Calculated properties

Q: What does r²SCAN give for full-Heusler HfFe2Si?
A: The volume is 12.5 Å³ per atom.

Q: What does r2SCAN+rVV10 give for YGdH2I4 [P-6m2, hexagonal]?
A: The electron density of states mass is 26 m_e, the effective density of conduction states at 300 K is 3.3e+21 per cm³, the distance to the next conduction band of its spin is 0.00 eV, the hole mass is 1.2 m_e, the hole density of states mass is 2.0 m_e and the effective density of valence states at 300 K is 6.9e+19 per cm³.

Task: estimate the r2SCAN+rVV10 result for Mg2BiSe3F [Pc, monoclinic].
Answer: magnetic moment 0.00 μB per atom

Task: estimate the r2SCAN+rVV10 result for CsPrZnTe3 (cesium praseodymium zinc telluride) [Cmcm, orthorhombic].
Answer: rms displacement along one axis at 298 K (Cs) 0.168 Å, rms displacement along one axis at 298 K (Pr) 0.123 Å, rms displacement along one axis at 298 K (Zn) 0.140 Å and rms displacement along one axis at 298 K (Te) 0.123 Å

Q: What does r²SCAN give for Ce3NpO8 (cerium neptunium oxide) [R-3m, rhombohedral]?
A: The volume is 13.4 Å³ per atom.

Task: estimate the r2SCAN shifted to the HSE06 gap result for BaSrTcO4 (barium strontium technetium oxide) [I4mm, tetragonal].
Answer: refractive index at 589 nm (across c) 2.45 and refractive index at 589 nm (along c) 2.20

Q: What does r²SCAN give for the V-Al-Sn compound V4AlSn [Cmmm, orthorhombic]?
A: The mean interband ε2 from 800 to 2500 nm is 16.

Task: estimate the r2SCAN+SOC result for the Fe-Ru-Al compound Fe4RuAl5 [P4/mmm, tetragonal].
Answer: magnetic anisotropy constant 1.09 MJ/m³ and magnetic anisotropy energy 0.22 meV per magnetic atom

Task: estimate the r2SCAN+rVV10 result for HgPb3I6Br2 [C2/m, monoclinic].
Answer: band centre from the valence band top (filled shells, I 5p) -1.42 eV, electrons per atom (filled shells, Br 4p) 5.4 and band centre from the valence band top (filled shells, Br 4p) -1.97 eV

Task: estimate the r2SCAN with HSE06 band edges result for a Nb_Mo center in tetragonal MoBaO4.
Answer: transition level above valence band (+2/+1) 0.93 eV, transition level below conduction band (+2/+1) 4.66 eV, transition level above valence band (0/-1) 1.82 eV and transition level below conduction band (0/-1) 3.77 eV

Task: estimate the r2SCAN+rVV10 shifted to the HSE06 gap result for ZrAgRbSe2S [P21/m, monoclinic].
Answer: refractive index at 589 nm (at 18° from a) 2.73, refractive index at 589 nm (at 39° from c) 3.17 and refractive index at 589 nm (along b) 3.32

Task: estimate the r2SCAN+rVV10 with HSE06 band edges result for Fd-3m gadolinium titanate (110)/Ama2 Sr2GeSe4 (010) (remark: 4f levels left out).
Answer: valence offset (film less substrate) -2.27 eV and conduction offset (film less substrate) -0.414 eV

Q: What does r²SCAN give for vacancy-mediated fluorine diffusion on the oxygen sublattice in β-Ga2O3 [C2/m, monoclinic] (q=+1)?
A: The migration barrier (along [0 1 0]) is 3.37 eV, the top of the highest hop in which the guest moves is 3.25 eV, the upper bound on the migration barrier (within the (2 0 1) plane) is 3.84 eV and the upper bound on the migration barrier (in all three dimensions) is 3.94 eV.

Task: estimate the r2SCAN+rVV10 result for Sr5Sn2P6 [Pbam].
Answer: bulk over shear modulus 1.65, longitudinal sound speed 4.69 km/s, transverse sound speed 2.72 km/s, mean sound speed 3.02 km/s, Debye temperature 300 K and minimum lattice thermal conductivity 0.63 W/(m K)

Task: estimate the r2SCAN with HSE06 band edges result for a Ti_Ta center in Sr4Ta2O9 (strontium tantalum oxide) [P63/m, hexagonal] (growth conditions most conducive to defect formation).
Answer: formation energy with Fermi level in mid gap -0.03 eV

Task: estimate the r²SCAN result for a V_Sn (q = 0) center in inverse spinel SnZn2O4 [Imma, orthorhombic] (Sn-rich conditions).
Answer: unrelaxed formation energy 11.45 eV and change of net moment 2 μB

Task: estimate the r²SCAN result for SrPtO3 (strontium platinum oxide) [P63mc, hexagonal].
Answer: gap slope with pressure -9.7 meV/GPa, calculated gap slope with log volume 0.62 eV, calculated least direct gap slope with log volume -0.75 eV and hydrostatic bulk modulus 64.5 GPa

Q: What does r2SCAN+SOC give for the Zr-Fe-Ga compound Zr2Fe2Ga [P4/mbm, tetragonal]?
A: The spin magnetisation is 0.44 T.

Q: What does r2SCAN+U shifted to the HSE06 gap give for LaTi4P6O24 [P1, triclinic]?
A: The refractive index at long wavelengths is 1.86, the electronic permittivity is 3.45, the refractive index at 589 nm is 1.78, the birefringence at long wavelengths is 0.063, the birefringence at 589 nm is 0.096 and the onset of direct absorption at 1 per μm is 1.46 eV.

Task: estimate the r2SCAN's bands fitted to HSE06's (with spin-orbit coupling) result for Pb8S11 [C2] (temperature: 300, bands: hse06, carriers: holes, doping: 19).
Answer: band gap of the bands used, in HSE06 with spin-orbit coupling 0.74 eV

Q: What does r2SCAN+SOC give for ZrCu2TeSe2 [C2/m, monoclinic] (remark: The undoped crystal's own electrons and holes change the coefficient by 10 μV/K or more up to 10¹⁸ per cm³ at 300 K, up to 10¹⁹ at 600 K and up to 10²⁰ at 900 K, and the second set's often at heavier doping and lower temperature too. Those values hang on the gap, and on giving electrons and holes the same relaxation time. r2SCAN usually makes a gap too narrow. HSE06 gives these bands a gap of 0.57 eV)?
A: The undoped conductivity over relaxation time (third, 300 K) is 0.011 ×10¹⁸ per Ω m s, the undoped conductivity over relaxation time (third, 600 K) is 0.18 ×10¹⁸ per Ω m s and the undoped conductivity over relaxation time (third, 900 K) is 0.52 ×10¹⁸ per Ω m s.

Task: estimate the r²SCAN result for PrNb3O9 (praseodymium niobium oxide) [P21/c, monoclinic].
Answer: volume 13.0 Å³ per atom
As measured, it has a volume of 12.84 Å³/atom (293 K, diffraction).

Task: estimate the HSE result for the V_N-Be_Al associate in AlN (aluminum nitride).
Answer: net spin moment (charge +2) 0 μB, net spin moment (charge +1) 1 μB, net spin moment (charge 0) 0 μB and net spin moment (charge -1) 1 μB

Q: What does r²SCAN give for the Nb-Fe-In compound NbFe4In [F-43m, cubic]?
A: The absorption of a small sphere in water (400 to 700 nm) is 12 μm²/μm³ and the absorption of a small sphere in water (700 to 1350 nm) is 4.3 μm²/μm³.

Q: What does Meep, on r2SCAN with the gap of HSE06 give for Bi4Rh3NiHf3Lu [R3m, rhombohedral]?
A: The wire-grid extinction ratio at 365 nm is 50.3 dB and the wire-grid transmittance at 365 nm is 60 %.

Task: estimate the r2SCAN+DMFT at 600 K with a fixed double counting result for Li2CoPt6Ga3 [I4/mmm] (double counting: fixed, bands: r2scan, kelvin: 600).
Answer: magnetic ions' share of the states at the poorer edge of the gap by DMFT, taken as 0 if there is no gap or a wide band sets it 0.00 %

Q: What does r²SCAN give for the Mn-Fe compound MnFe15 [Pm-3m, cubic]?
A: The plasma frequency is 4.01 eV, the rms Fermi velocity is 3.92 ×10⁵ m/s, the resistivity times mean free path is 13.3 ×10⁻¹⁶ Ω m² and the spin polarisation of current is 22 %.

Task: estimate the DFT-LDA result for Ta2CrRuN2 [P4mm].
Answer: volume 11.1 Å³ per atom

Task: estimate the r2SCAN+U result for Ba3CaU2O9 (barium calcium uranium oxide) [P-3m1, trigonal].
Answer: energy above hull 0.0 meV/atom and density 7.05 g/cm³

Q: What does r²SCAN give for the (001) surface of Hg4Se3S [P-4m2]?
A: The surface energy is 0.14 J/m².

Task: estimate the r²SCAN result for spinel V2LiO4.
Answer: mean absorption of a small sphere in water from 400 to 700 nm 0.4 μm² per μm³

Q: What does r²SCAN give for Zr4GaAl [P4/mcc]?
A: The shear modulus is 55.1 GPa, the Young's modulus is 141 GPa, the Poisson ratio is 0.28, the density is 6.18 g/cm³, the hydrostatic bulk modulus is 108 GPa and the universal anisotropy index is 0.73.